{"formula": "Rb2MnCl4F2", "sg": "I4/mmm", "xc": "r²SCAN+U+rVV10 shifted to the HSE06 gap", "refractive index at long wavelengths": 1.84, "electronic permittivity": 3.39, "refractive index at 589 nm": 1.99, "birefringence at long wavelengths": 0.257, "birefringence at 589 nm": 0.425, "onset of direct absorption at 1 per μm [eV]": 2.38}
{"formula": "Y6Ag5", "sg": "Immm", "xc": "DFT-r2SCAN", "states at the Fermi level [per eV per atom]": 0.72}
{"formula": "CaLaNi4", "sg": "F-43m", "xc": "DFT-r2SCAN", "plasma frequency [eV]": 3.23, "rms Fermi velocity [×10⁵ m/s]": 2.39, "resistivity times mean free path [×10⁻¹⁶ Ω m²]": 12.6}
{"formula": "Zr2TiSe6", "sg": "C2/m", "case": "electron transport", "xc": "HSE06 + SOC", "Seebeck coefficient at 300 K (doping 1e+18 per cm³) [μV/K]": -572, "Seebeck coefficient at 300 K (doping 1e+19 per cm³) [μV/K]": -375, "Seebeck coefficient at 300 K (doping 1e+20 per cm³) [μV/K]": -190, "Seebeck coefficient at 300 K (doping 1e+21 per cm³) [μV/K]": -67}
{"formula": "FePdB2", "sg": "Imma", "case": "at the lattice parameters of FeNiB2", "xc": "r²SCAN+rVV10", "magnetic moment [μB per atom]": 0.23}
{"formula": "Eu2O2Se", "sg": "P-3m1", "case": "-3% strain applied along the [11-20] axis", "xc": "DFT-PBEsol", "density of states within about 0.2 eV of the Fermi level [states/eV per atom]": 1.923, "spin polarisation near the Fermi level [%]": 97.73, "largest spin moment on one atom [μB]": 6.127, "energy relative to the unstrained cell [meV/atom]": 5.256, "uniaxial stress, positive in tension [GPa]": -3.154}
{"formula": "Sb2Se", "sg": "P1", "xc": "r²SCAN+rVV10 shifted to the HSE06 gap", "refractive index at long wavelengths": 4.30, "electronic permittivity": 18.5, "refractive index at 589 nm": 4.30, "birefringence at long wavelengths": 1.340, "birefringence at 589 nm": 2.075, "onset of direct absorption at 1 per μm [eV]": 0.96}
{"formula": "ordered Cd2PdGa0.5Al0.5", "sg": "P-6m2", "case": "-1.2% biaxial strain parallel to (0001)", "xc": "DFT-r2SCAN", "strain normal to the (0001) plane [%]": 0.987}
{"formula": "Pb4Zr3TiO12", "sg": "Pm", "xc": "r²SCANh", "electronic permittivity": 5.32, "lowest optical vibration at Γ [cm⁻¹]": 30, "highest vibration at Γ, with the longitudinal shift [cm⁻¹]": 785}
{"formula": "NaCl-type tin monophosphide", "xc": "DFT-r2SCAN", "nearest neighbours (Sn–P) [Å]": 2.78}
{"formula": "indium(II) telluride", "sg": "P-3m1", "xc": "DFT (LDA)", "lowest optical phonon at the zone centre (negative if imaginary) [cm⁻¹]": 35.88}
{"formula": "Mg8Cu2AlZn", "sg": "P422", "case": "+1% strain along [001], no Poisson relaxation", "xc": "SevenNet-l3i5 (machine-learned potential)", "energy relative to the unstrained cell [meV/atom]": 0.535, "uniaxial stress, positive in tension [GPa]": 0.869}
{"formula": "Nd(HCO2)3", "sg": "R3m", "xc": "DFT-r2SCAN", "shear modulus [GPa]": 33.1, "Young's modulus [GPa]": 87.7, "Poisson ratio": 0.33, "density [g/cm³]": 3.51, "hydrostatic bulk modulus [GPa]": 83.3, "universal anisotropy index": 0.44}
{"formula": "C14H12CdO8S", "sg": "P2/c", "xc": "r²SCAN+rVV10", "bulk over shear modulus": 2.95, "longitudinal sound speed [km/s]": 3.59, "transverse sound speed [km/s]": 1.74, "mean sound speed [km/s]": 1.95, "Debye temperature [K]": 269, "minimum lattice thermal conductivity [W/(m K)]": 0.84}
{"formula": "ordered MgSe0.5Te0.5", "sg": "R-3m", "case": "-0.8% biaxial strain parallel to (0001)", "xc": "HSEsol", "calculated band gap [eV]": 1.05}
{"formula": "Mg2Pd3Sn2", "sg": "R3m", "case": "Ag substituting for Pd (site 2 of 3), 1 in 12", "xc": "DFT-PBEsol", "substitution energy [eV]": 1.29}
{"formula": "TlSe-type KInS2", "sg": "I4/mcm", "xc": "DFT-r2SCAN", "volume [Å³ per atom]": 25.6, "experiment": "KInS2 (C2/c): volume 27.91 Å³/atom (diffraction)"}
{"formula": "VW4Ir5", "sg": "P4/mmm", "xc": "DFT-r2SCAN", "sizes of spin moments (with spin-orbit coupling, V) [μB]": 0.42}
{"formula": "Sc2Te2S2O13", "sg": "P-1", "xc": "r²SCAN shifted to the HSE06 gap", "onset of direct absorption at 1 per μm [eV]": 5.29, "calculated onset above band gap [eV]": 0.11, "onset of direct absorption at 10 per μm [eV]": 5.61, "direct absorption at 589 nm [per μm]": 0.00, "efficiency of an ideal solar cell 0.5 μm thick by direct absorption [%]": 0.0}
{"formula": "TiNi2Si2", "sg": "I4/mmm", "xc": "DFT-r2SCAN", "density [g/cm³]": 5.777, "mean distance to the nearest neighbour [Å]": 2.347, "lattice constant a [Å]": 3.590, "lattice constant c [Å]": 9.879, "mean distance from the Ti site to its 16 nearest neighbours [Å]": 2.916}
{"formula": "TiCoRhSn", "sg": "F-43m", "xc": "DFT-r2SCAN", "elastic constant (C11) [GPa]": 237, "elastic constant (C12) [GPa]": 153, "elastic constant (C44) [GPa]": 103}
{"formula": "SrSm2Al2O7", "sg": "I4/mmm", "xc": "DFT-r2SCAN", "bulk modulus [GPa]": 189, "experiment": "bulk modulus 159.8 GPa (polycrystal, sound velocity)"}
{"formula": "a-(Ta2O5)0.274(HfO2)0.459(SiO2)0.268", "xc": "DFT-r2SCAN", "remark": "a learned potential made the glass", "static dielectric constant": 13.678}
{"formula": "Ag2MgGeS4", "sg": "Pmn21", "xc": "DFT-r2SCAN", "electron Frohlich coupling": 0.501, "electron polaron binding [meV]": 19, "electron polaron mass [m_e]": 0.26, "hole Frohlich coupling": 1.11, "hole polaron binding [meV]": 43, "hole polaron mass [m_e]": 1.3}
{"formula": "Al2S2Se", "sg": "C2/m", "case": "atomically thin sheet, 1 ML", "xc": "HSE06+BSE", "binding energy of the lowest direct exciton [eV]": 1.347, "energy of the lowest bright exciton [eV]": 2.381}
{"formula": "Mn4Nb2O9", "sg": "P-3c1", "xc": "r²SCAN+U", "rms displacement along one axis at 298 K (Mn) [Å]": 0.084, "rms displacement along one axis at 298 K (Nb) [Å]": 0.067, "rms displacement along one axis at 298 K (O) [Å]": 0.084}
{"formula": "K2NaAlAs2", "sg": "Ibam", "xc": "r²SCAN+rVV10", "field gradient Vzz (K) [×10²¹ V/m²]": -1.34, "field gradient's asymmetry (K)": 0.38, "quadrupole coupling size (K) [MHz]": 1.96, "highest NQR line (K) [MHz]": 1.00, "field gradient Vzz (Na) [×10²¹ V/m²]": 1.05, "field gradient's asymmetry (Na)": 0.66}
{"formula": "ScW2Ge", "sg": "P-1", "xc": "DFT-r2SCAN", "volume [Å³ per atom]": 17.5}
{"formula": "Na4ThSe4", "sg": "C2/m", "xc": "r²SCAN+rVV10", "electrons per atom (filled shells, Th 6d)": 2.3, "electrons per atom (filled shells, Th 5f)": 0.6, "band centre from the valence band top (filled shells, Th 5f) [eV]": -0.81, "electrons per atom (filled shells, Se 4p)": 5.0, "band centre from the valence band top (filled shells, Se 4p) [eV]": -1.19}
{"formula": "YS2Cl2", "sg": "P-1", "xc": "r²SCAN+rVV10", "field gradient Vzz (Y) [×10²¹ V/m²]": 3.01, "field gradient's asymmetry (Y)": 0.84}
{"formula": "(110)-oriented pyrite-type silicon diarsenide surface", "sg": "Pa-3", "case": "As termination above Si2As2", "xc": "DFT-r2SCAN", "outer atoms move out from slab middle (As) [Å]": 0.08}
{"formula": "Pb2RhF8", "sg": "P-1", "xc": "DFT-r2SCAN", "site moments (Rh) [μB]": 0.57}